r²SCAN run on Na8AmSi6O18 [R-3m] finished: formation enthalpy = -2.68 eV/atom
r²SCAN run on Ge(PO4)(OH) [P21/c] finished: formation enthalpy = -1.93 eV/atom
MACE-MPA-0 (machine-learned potential) run on orthorhombic GaAl3As3Sb [Amm2, #38] finished: formation enthalpy = -0.35 eV/atom
r2SCAN+rVV10 run on monoclinic Rb2DyTmSe4 [P2/m, #10] finished: formation enthalpy = -2.03 eV/atom
HSE run on tetragonal Ti4IrZn3 [P4/mmm, #123] finished: formation enthalpy = -0.37 eV/atom
r²SCAN run on Zr5ZnIn3 [P63/mcm] finished: formation enthalpy = -0.39 eV/atom
SevenNet-l3i5 (machine-learned potential) run on Pb2SnTiO6 [P4mm] finished: formation enthalpy = -1.85 eV/atom
HSE run on tetragonal AgCuAl2S4 [I-42m, #121] finished: formation enthalpy = -0.91 eV/atom
r²SCAN run on half-Heusler TiPtSn [F-43m] finished: formation enthalpy = -0.94 eV/atom
r2SCAN+rVV10 run on trigonal CsKSeS [P3m1, #156] finished: formation enthalpy = -1.12 eV/atom
HSE run on trigonal NiCuAl3 [P3m1, #156] (remark: doubtful: it includes the strain energy of another functional's geometry) finished: formation enthalpy = -0.47 eV/atom
r²SCAN run on monoclinic Tl2Cu5Cm3S8 [Cm, #8] finished: formation enthalpy = -1.14 eV/atom
optB88-vdW run on L21 Mn2VAl finished: formation enthalpy = -0.33 eV/atom
r²SCAN run on orthorhombic LaCu2Au10 [Fmmm, #69] finished: formation enthalpy = -0.27 eV/atom
r²SCAN run on orthorhombic Ca2ScIn3 [Cmmm, #65] finished: formation enthalpy = -0.54 eV/atom
DFT-LDA run on CuSnZn2O4 [Imm2] (remark: doubtful: it includes the strain energy of another functional's geometry) finished: formation enthalpy = -1.13 eV/atom
GGA-PBE run on B2 TiCo [Pm-3m] finished: formation enthalpy = -0.41 eV/atom; vs observed: formation enthalpy -82.6 kJ/mol (298 K, direct synthesis calorimetry)
HSE run on L12 TiRh3 (remark: doubtful: it includes the strain energy of another functional's geometry) finished: formation enthalpy = -0.80 eV/atom
GGA-PBEsol run on orthorhombic Ba2AgAuIn [Pmmm, #47] finished: formation enthalpy = -0.48 eV/atom
r²SCAN run on monoclinic Ga5Al3Sb5As3 [Pm, #6] finished: formation enthalpy = -0.18 eV/atom
r²SCAN run on Nb5Si3 [I4/mcm] finished: formation enthalpy = -0.69 eV/atom; vs observed: formation enthalpy -485.3 kJ/mol (298 K)
r2SCAN+rVV10 run on trigonal LiAg3Ti2Se6 [P31m, #157] finished: formation enthalpy = -0.80 eV/atom
r²SCAN run on Ba2PtNi3 [R-3m] finished: formation enthalpy = -0.12 eV/atom
HSE run on hexagonal HfGe2 [P6/mmm, #191] (remark: doubtful: it includes the strain energy of another functional's geometry) finished: formation enthalpy = 0.10 eV/atom
r2SCAN+U run on triclinic CoMn(PO4)2 [P1, #1] finished: formation enthalpy = -2.11 eV/atom
r²SCAN run on orthorhombic Na4(SeO4)2·3H2O [Fdd2, #43] finished: formation enthalpy = -1.32 eV/atom
GGA-PBEsol run on tetragonal CdAl2O4 [P-42m, #111] finished: formation enthalpy = -2.36 eV/atom; vs observed: CdAl2O4 (Fd-3m): formation enthalpy -1917 kJ/mol (298 K, Kubaschewski's thermochemical tables)
PET-OMat-S (machine-learned potential) run on tetragonal TaNiAl2 [P4/mmm, #123] finished: formation enthalpy = -0.47 eV/atom
r2SCAN+rVV10 run on orthorhombic Nd4As3Te [Cmmm, #65] finished: formation enthalpy = -1.81 eV/atom
r²SCAN run on ZnBeSe2 [Pmn21] finished: formation enthalpy = -0.88 eV/atom
r2SCAN+rVV10 run on cubic ZnSc2Se4 [Fd-3m, #227] finished: formation enthalpy = -1.63 eV/atom
rSCAN run on tetragonal NbCu2Al [P4/mmm, #123] finished: formation enthalpy = -0.13 eV/atom